First-principles data

compound, symmetry, case, functional, remark, result, experiment
TaNiCu4, F-43m, -, PBEsol+DMFT, -, γ_el 11.922 mJ/(mol K²), -
NaAlMo2O8, C2/c, -, r2SCAN meta-GGA, -, phonon contribution to the entropy (T = 50 K) 20 J/(mol K); phonon contribution to the entropy (T = 100 K) 67 J/(mol K); phonon contribution to the entropy (T = 200 K) 163 J/(mol K); phonon contribution to the entropy (T = 298 K) 242 J/(mol K); phonon contribution to the entropy (T = 600 K) 414 J/(mol K); phonon contribution to the entropy (T = 1000 K) 557 J/(mol K), -
MoPt2-type VPt2, Immm, -, r2SCAN meta-GGA, -, C_V at 50 K 22.8 J/(mol K); C_V at 100 K 50.1 J/(mol K); C_V at 200 K 66.9 J/(mol K); C_V at 298 K 71.1 J/(mol K); C_V at 600 K 73.8 J/(mol K); C_V at 1000 K 74.4 J/(mol K), -
Mn2FeSi, F-43m, -, r2SCAN meta-GGA, -, ΔE_hull 53 meV/atom; E_coh per atom 4.17 eV per atom; N(E_F) 0.39 per eV per atom; γ_band 3.68 mJ/(mol K²); mass density 7.13 g/cm^3, -
VTa2NbC4, R3m, -, PBEsol+DMFT, -, γ_el 8.920 mJ/(mol K²), -
"a-Si36C43H21 (at.%, ρ = 2.476 g/cm³)", -, -, r²SCAN+rVV10, a learned potential made the glass, vibrational entropy S_vib at 300 K 1.038 k_B per atom; zero-point energy (ZPE) 142 meV/atom, -
SrCo2GeP, Cm, -, PBEsol+DMFT, -, γ_el 18.480 mJ/(mol K²), -
V3NiP2, Pm, -, r2SCAN meta-GGA, -, ΔE_hull 17 meV/atom; E_coh per atom 5.08 eV per atom; N(E_F) 0.64 per eV per atom; γ_band 9.06 mJ/(mol K²); mass density 6.29 g/cm^3, -
TlGaTe2, I4/mcm, -, r²SCAN+rVV10, -, phonon contribution to the entropy (T = 50 K) 50.8 J/(mol K); phonon contribution to the entropy (T = 100 K) 100.4 J/(mol K); phonon contribution to the entropy (T = 200 K) 162.4 J/(mol K); phonon contribution to the entropy (T = 298 K) 200.8 J/(mol K); phonon contribution to the entropy (T = 600 K) 269.6 J/(mol K); phonon contribution to the entropy (T = 1000 K) 320.4 J/(mol K), -
Li3UO4, I4/mmm, -, r²SCAN+U, -, phonon contribution to the entropy (T = 50 K) 9.6 J/(mol K); phonon contribution to the entropy (T = 100 K) 39.2 J/(mol K); phonon contribution to the entropy (T = 200 K) 108.8 J/(mol K); phonon contribution to the entropy (T = 298 K) 168.0 J/(mol K); phonon contribution to the entropy (T = 600 K) 292.0 J/(mol K); phonon contribution to the entropy (T = 1000 K) 390.4 J/(mol K), -
MnFeAl, P4/nmm, -, PBEsol+DMFT, -, γ_el 26.355 mJ/(mol K²), -
CdGaAsO, P-3, -, "PET-MAD, harmonic, on a structure that the potential relaxed and DFT didn't", -, "upper-to-lower edge frequency ratio of the lowest phonon band gap (machine-learning potential, 1 if no gap) 1.03; zero-point vibrational energy (ZPVE) from a machine-learning interatomic potential 42.7 meV/atom; vibrational entropy at 298 K by a learned potential 127.6 J/(mol K)", -
Ta10Ge6B, P-31m, -, r2SCAN meta-GGA, -, ΔE_hull 0.0 meV/atom; E_coh per atom 6.89 eV per atom; N(E_F) 0.37 per eV per atom; γ_band 14.8 mJ/(mol K²); mass density 13.95 g/cm^3; E_form (SOC) -0.486 eV per atom, -
Sc9Al3N2, P-3m1, -, r2SCAN meta-GGA, -, phonon contribution to the entropy (T = 50 K) 15 J/(mol K); phonon contribution to the entropy (T = 100 K) 83 J/(mol K); phonon contribution to the entropy (T = 200 K) 234 J/(mol K); phonon contribution to the entropy (T = 298 K) 350 J/(mol K); phonon contribution to the entropy (T = 600 K) 578 J/(mol K); phonon contribution to the entropy (T = 1000 K) 753 J/(mol K), -
Zr2TiZnN, P4/mmm, -, r2SCAN meta-GGA, -, ΔE_hull 59 meV/atom; E_coh per atom 5.42 eV per atom; N(E_F) 0.41 per eV per atom; γ_band 4.80 mJ/(mol K²); mass density 6.34 g/cm^3, -
NiAu3In8, Pm-3m, -, DFT (PBEsol), -, average linear thermal expansion coefficient at 300 K 16.50 ppm/°C; average Grüneisen parameter at 300 K 2.061; heat capacity C_p at 300 K 304.0 J/(mol K); entropy at 298.15 K 535.2 J/(mol K), -
Li2MoO3(TeO3), P21/c, -, r2SCAN meta-GGA, -, phonon contribution to the entropy (T = 50 K) 14 J/(mol K); phonon contribution to the entropy (T = 100 K) 49 J/(mol K); phonon contribution to the entropy (T = 200 K) 126 J/(mol K); phonon contribution to the entropy (T = 298 K) 193 J/(mol K); phonon contribution to the entropy (T = 600 K) 340 J/(mol K); phonon contribution to the entropy (T = 1000 K) 460 J/(mol K), -
Co4InAs3, Imm2, -, r2SCAN meta-GGA, -, ΔE_hull 74 meV/atom; E_coh per atom 3.87 eV per atom; N(E_F) 0.36 per eV per atom; γ_band 6.80 mJ/(mol K²); mass density 8.52 g/cm^3, -
C7H7MnN7O, Cc, -, r²SCAN+rVV10, -, C_V at 50 K 60 J/(mol K); C_V at 100 K 126 J/(mol K); C_V at 200 K 202 J/(mol K); C_V at 298 K 260 J/(mol K); C_V at 600 K 384 J/(mol K); C_V at 1000 K 465 J/(mol K), -
triplite LiCu(SO4)F, -, -, r2SCAN meta-GGA, -, phonon contribution to the entropy (T = 50 K) 11.2 J/(mol K); phonon contribution to the entropy (T = 100 K) 41.6 J/(mol K); phonon contribution to the entropy (T = 200 K) 102.4 J/(mol K); phonon contribution to the entropy (T = 298 K) 152.8 J/(mol K); phonon contribution to the entropy (T = 600 K) 264.8 J/(mol K); phonon contribution to the entropy (T = 1000 K) 358.4 J/(mol K), -
ZrIrNiAl, F-43m, "(110) slab, 4.4 Å thick layer", PBEsol+DMFT, -, γ_el 7.840 mJ/(mol K²), -
half-Heusler LaPdBi, -, -, r²SCAN+rVV10, -, C_V at 50 K 41.1 J/(mol K); C_V at 100 K 63.3 J/(mol K); C_V at 200 K 71.7 J/(mol K); C_V at 298 K 73.5 J/(mol K); C_V at 600 K 74.4 J/(mol K); C_V at 1000 K 74.7 J/(mol K), -
ZrN, P63/mmc, -, r2SCAN meta-GGA, -, lowest Γ-point phonon frequency excluding acoustic modes (imaginary reported as negative) 175.5 cm^-1; average linear thermal expansion coefficient at 300 K 6.067 ppm/°C; linear thermal expansion coefficient perpendicular to the c axis at 300 K 5.586 ppm/°C; CTE ∥ c at 300 K 7.031 ppm/°C; average Grüneisen parameter at 300 K 1.758; heat capacity C_p at 300 K 39.38 J/(mol K), "ZrN (B1 (NaCl), Fm-3m): linear thermal expansion coefficient = 7.2 10⁻⁶/K; ZrN (Fm-3m): linear thermal expansion coefficient = 7.2 10⁻⁶/K (mean), linear thermal expansion coefficient = 7.24 10⁻⁶/K (293 to 1373 K, porosity 4.4%), heat capacity = 40.4 J/(mol K) (298 K)"
ThCr2Si2-type SrCo2Si2, I4/mmm, -, r2SCAN meta-GGA, -, C_V at 50 K 19.5 J/(mol K); C_V at 100 K 55.0 J/(mol K); C_V at 200 K 94.5 J/(mol K); C_V at 298 K 109.0 J/(mol K); C_V at 600 K 120.5 J/(mol K); C_V at 1000 K 123.0 J/(mol K), -